Computed values

compound; symmetry; case; functional; remark; result; expt.
Hg3 La4 Ni2; #10; -; r²SCAN; -; "plasma energy ħω_p 3.35 eV; root-mean-square Fermi velocity 3.99 ×10⁵ m/s; bulk resistivity × electron mean free path 18.6 ×10⁻¹⁶ Ω m²; ωp,min 2.78 eV; largest principal plasma frequency 3.91 eV; product of bulk resistivity and mean free path (ρ0λ) along the optimal axis 14.2 ×10⁻¹⁶ Ω m²"; -
Hf5CN4; C2/m; (100) surface, 13.9 Å film; r²SCAN; -; surface energy γ 2.6 J/m^2; -
Al4 Mg1 Pd3 Sr2; #115; -; r²SCAN; -; "real part ε1 of the complex permittivity for 633 nm light -13; ε″(633 nm) 8.2"; -
Br6 K3 Lu1; #12; -; r2SCAN+D3(BJ)-ATM; -; conduction-band effective mass 0.40 m0; -
Be1 O2 Rb2; #14; -; r²SCAN; -; formation energy from the elements -1.9 eV/atom; -
Au1 Ga3 Sc3; #44; -; r²SCAN; -; "nearest-neighbour bond length d(Au–Ga) 2.51 Å; distance between nearest gallium atoms 2.56 Å; nearest-neighbour bond length d(Sc–Ga) 2.85 Å"; -
Hg4 Ni1; #229; -; r2SCAN + spin-orbit coupling; The undoped crystal's own electrons and holes change the coefficient by 10 μV/K or more up to 10²¹ per cm³ at 300 K, up to 10²¹ at 600 K and up to 10²¹ at 900 K, and the second set's often at heavier doping and lower temperature too. Those values hang on the overlap, and on giving electrons and holes the same relaxation time; "intrinsic S at T = 300 K (DOS scattering model) -11 μV K⁻¹; intrinsic S at T = 600 K (DOS scattering model) -24 μV K⁻¹; intrinsic S at T = 900 K (DOS scattering model) -36 μV K⁻¹"; -
La2ZnPtO6; P21/c; Fe on Zn's site; r2SCAN with HSE06 band edges; further charges may be stable; "ε(0/+) − Ev 2.15 eV; Ec − ε(0/+) 1.19 eV; ε(2-/0) − Ev 2.88 eV; Ec − ε(2-/0) 0.47 eV"; -
chalcopyrite MgSiAs2; I-42d; -; r²SCAN; -; "11 component of the elastic stiffness tensor in Voigt notation 106 GPa; 12 component of the elastic stiffness tensor in Voigt notation 45.3 GPa; 13 component of the elastic stiffness tensor in Voigt notation 54.1 GPa; 33 component of the elastic stiffness tensor in Voigt notation 76.4 GPa; 44 component of the elastic stiffness tensor in Voigt notation 47.5 GPa; 66 component of the elastic stiffness tensor in Voigt notation 37.0 GPa"; -
Pt2Ag4Au5; C2/m; -; r²SCAN; -; N(EF) including spin-orbit coupling 0.34 per eV per atom; -
Li2NiO3; C2/m; -; r2SCAN+U; -; "electron density-of-states effective mass 3.1 m0; effective density of states at the conduction band edge at 300 K 1.4e+20 cm⁻³; energy separation to the next conduction band 0.06 eV; effective mass of holes 2.6 m0; hole DOS effective mass 4.2 m0; effective density of states in the valence band at 300 K 2.2e+20 cm⁻³"; -
Fe5CoGe6; P2/m; -; r²SCAN; metallic, and in good metals electrons carry most of the heat; "Pugh ratio (K/G) 1.70; longitudinal acoustic velocity 5.47 km s⁻¹; vt 3.14 km s⁻¹; Debye sound velocity vD 3.49 km s⁻¹; θD 426 K; theoretical minimum κL 1.1 W m-1 K-1"; -
Bi4 Sc2 Sr3; #12; -; r2SCAN+rVV10; -; "3d orbital population per Sc atom (occupied states) 1.7; centre of gravity of the occupied Sc 3d states with respect to the Fermi energy -1.94 eV; 6s orbital population per Bi atom (occupied states) 1.8; centre of gravity of the occupied Bi 6s states with respect to the Fermi energy -10.83 eV; 6p orbital population per Bi atom (occupied states) 4.4; centre of gravity of the occupied Bi 6p states with respect to the Fermi energy -2.27 eV"; -
Cu1 P1 Zr1; #129; -; r²SCAN; -; "unscreened Drude plasma frequency ħω_p 3.20 eV; minimum Drude plasma frequency over polarization directions 3.03 eV; position of the lowest plasmon resonance 18.68 eV; opaque-surface solar absorptance α_sol 47 %; VLT (10 nm film) 25 %; hyperbolic bandwidth 0.00 eV"; -
Ca3Ag7Al2; R-3m; -; r²SCAN; -; "ε″ (interband, 0.5 eV) 149; ε″ (interband, 0.75 eV) 58; ε″ (interband, 1 eV) 33; ε″ (interband, 1.25 eV) 21; ε″ (interband, 1.5 eV) 15; ε″ (interband, 2 eV) 9.3"; -
Bi2 Hf1 Zr6; #189; -; r²SCAN; -; "hafnium 5d density of states at the Fermi energy per eV per hafnium atom 0.43; zirconium 4d density of states at the Fermi energy per eV per zirconium atom 0.69; bismuth 6s density of states at the Fermi energy per eV per bismuth atom 0.005; bismuth 6p density of states at the Fermi energy per eV per bismuth atom 0.075"; -
Nb2VCo9; P4/mmm; -; r2SCAN + spin-orbit coupling; -; μ₀M_spin 0.46 T; -
Ir3 Si7; #229; -; r²SCAN; -; formation energy from the elements -0.5 eV/atom; -
wurtzite InAs; P63mc; -1.6% uniaxial strain along [0001]; SCAN0; -; calculated bandgap 1.4 eV; InAs (wurtzite, P63mc): band gap 0.44 eV (nanostructure, 300 K, polarized photocurrent spectroscopy)
Co1 Ge7 Y3; #38; -; r²SCAN; -; "lightness (L*) 81; CIE 1976 a* coordinate 0.00; colour coordinate b* 1; chroma in the CIE L*a*b* colour space 1"; -
C20H24Cl2N8Ru; #79; 99Ru Mössbauer parameters; r2SCAN+rVV10; -; "ruthenium isomer shift referenced to metallic ruthenium -0.52 mm/s; Ru Mössbauer quadrupole coupling constant e²qQ 0.68 mm/s; principal EFG component Vzz at the Ru site 8.71 ×10²¹ V/m²; ηQ(Ru) 0.00"; -
O4 S1 Sr1; #141; -; SG4; -; V/N 14 Å3/atom; O4 S1 Sr1 (Pnma): volume 12.78 Å³/atom (diffraction)
As1 Pt1 Se1; #198; -; r²SCAN; -; N(EF) including spin-orbit coupling 0.54 per eV per atom; -
Be1 Bi2 Sn1; #156; -; PET-MAD, harmonic, on a structure that the potential relaxed and DFT didn't; -; "lowest Γ-point optical phonon frequency from a machine-learned potential (negative if imaginary) -15 cm⁻¹; highest Γ-point phonon frequency without LO-TO splitting (machine-learning potential) 651 cm⁻¹; lowest phonon frequency at cell-doubling wavevectors from a machine-learning potential (negative if imaginary) -15 cm⁻¹; highest phonon frequency from a machine-learned interatomic potential 651 cm⁻¹"; -
V6CrSi; Pm-3; -; r²SCAN; -; "rigidity modulus 103 GPa; Young's modulus E 261 GPa; transverse contraction ratio 0.27; density 6.20 g cm⁻³; bulk modulus under hydrostatic loading 186 GPa; AU 0.05"; -
(111) Cu3Au-type VPt3 surface; -; -; DFT-LDA; -; electron work function 5.6 eV; -
Cu1 O1 Pt2 Ti3; #227; -; r²SCAN; -; net magnetic moment μ 0.0 μB/atom; -
amorphous As39Sb24Se37; -; -; r2SCAN+rVV10; a learned potential made the glass; density 5.08 g cm⁻³; -
Ge2 Ir2 Sr1; #139; -; r²SCAN; -; "plasma frequency 4.0 eV; root-mean-square Fermi velocity 0.71 ×10⁶ m/s; density of states at the Fermi level for both spins 0.23 per eV per atom; electron–phonon mass-enhancement parameter λ 0.23; transport EPC parameter 0.25; phonon energy ħω where cumulative λtr(ω) reaches λtr/2 12 meV"; -
Bi1 Cu1 Fe1; #129; -; GGA-PBEsol; -; calculated bandgap 0.0 eV; -
B7 Co1 Sc3; #63; -; r²SCAN; -; mean imaginary part of the interband dielectric function from 800 to 2500 nm 25; -
As1 In1 S1; #11; conduction-band electrons; HSE06 + spin-orbit coupling; -; thermoelectric power at 600 K and a carrier density of 1e+21 cm⁻³ -85 μV K⁻¹; -